DFT results

compound; symmetry; case; theory; remark; result; lab value
Ni12Sc2P7; P-6; -; r2SCAN; -; V/N 11.7 Å3/atom; volume 12.20 Å³/atom (295 K, diffraction)
Ca2CuRhN2; Pmmm; -; r2SCAN; -; "intraband plasma frequency 4.03 eV; rms Fermi velocity ⟨v_F²⟩^(1/2) 4.74 ×10⁵ m/s; product of electrical resistivity ρ and carrier mean free path λ 19.2 ×10⁻¹⁶ Ω m²; ħω_p,min 0.64 eV; max. plasma freq. 6.69 eV; resistivity–mean free path product along the best axis 8.07 ×10⁻¹⁶ Ω m²"; -
VInO2 (001); C2/m; -; PET-MAD; -; adsorption energy of intact H2O from a machine-learned potential, with geometries optimized by the same potential -0.28 eV; -
GeO2N; P2/m; -; r2SCAN+rVV10; -; "valence band DOS mass 9.7 m₀; effective valence band density of states (300 K) 7.5e+20 cm⁻³; energy spacing of the two uppermost valence bands 0.02 eV"; -
P42/nmc ZrO2(100) on Cm ScAl3N4(010) [wurtzite (11-20)]; -; -; r2SCAN+rVV10 with HSE06 band edges; -; "valence band offset E_v(ZrO2) − E_v(ScAl3N4) -1.63 eV; conduction band offset E_c(ZrO2) − E_c(ScAl3N4) -0.977 eV"; -
ScNi2Ga3; P6/mmm; -; r2SCAN; -; "intraband plasma frequency 4.85 eV; rms Fermi velocity ⟨v_F²⟩^(1/2) 5.65 ×10⁵ m/s; product of electrical resistivity ρ and carrier mean free path λ 12.7 ×10⁻¹⁶ Ω m²; ħω_p,min 4.72 eV; max. plasma freq. 5.10 eV; resistivity–mean free path product along the best axis 12.0 ×10⁻¹⁶ Ω m²"; -
Y5S7; C2/m; -; r2SCAN; -; "electron-phonon coupling parameter λ_ep 0.25; percentage of the electron-phonon coupling constant λ from the three lowest branches 8 %; T_c 0.00 K; anisotropic superconducting transition temperature 0.00 K; renormalized Sommerfeld coefficient γ_0(1 + λ_ep) 4.2 mJ/(K² mol of formula units); N(E_F) for both spins 0.12 per eV per atom"; -
Ba3WO6; C2/m; -; r2SCAN; -; "m_e*[010] 0.56 m₀; electron effective mass at 18° from the c axis 0.74 m₀; m_e* (18° from a*) 1.7 m₀"; -
MgBaSi; P4/nmm; -; r2SCAN; -; V/N 28.4 Å3/atom; volume 27.88 Å³/atom (diffraction)
Al3IrTi2; R-3m; -; HSE06; -; lowest zone-center optical phonon frequency (negative if imaginary) 94.47 cm^-1; -
Tm; R-3m; -; r2SCAN; 4f moments left out; "logarithmic volume derivative of the magnetic moment 0.49; bulk modulus of elasticity 45.3 GPa"; Tm (P63/mmc): bulk modulus 44.5 GPa (CRC handbook value)
NbTa5C4; P4/m; 3 GPa; PBEsol+DMFT; -; calculated band gap 0.00 eV; -
AgSb2Te4; R-3m; free-standing 2D crystal, 1-layer slab; LDA (VWN); -; electronic DOS in a window of about ±0.2 eV centered on the Fermi energy 0.479 states/eV per atom; -
Mn3OF5; P-1; -; r2SCAN+U; -; "mean Bader basin volume V_Bader of Mn 9.3 Å³; mean Bader basin volume V_Bader of O 14.4 Å³; mean Bader basin volume V_Bader of F 13.7 Å³"; -
BaB6; Pm-3m; -; r2SCAN; -; "reflectivity for light of wavelength 450 nm 31 %; reflectivity for light of wavelength 550 nm 31 %; reflectivity for light of wavelength 633 nm 32 %; reflectivity for light of wavelength 650 nm 32 %"; -
InZr2ScC; P4/mmm; -; r2SCAN; -; "scandium 3d density of states at the Fermi energy per eV per scandium atom 0.52; zirconium 4d density of states at the Fermi energy per eV per zirconium atom 0.80; indium 5s density of states at the Fermi energy per eV per indium atom 0.001; indium 5p density of states at the Fermi energy per eV per indium atom 0.020; carbon 2p density of states at the Fermi energy per eV per carbon atom 0.057"; -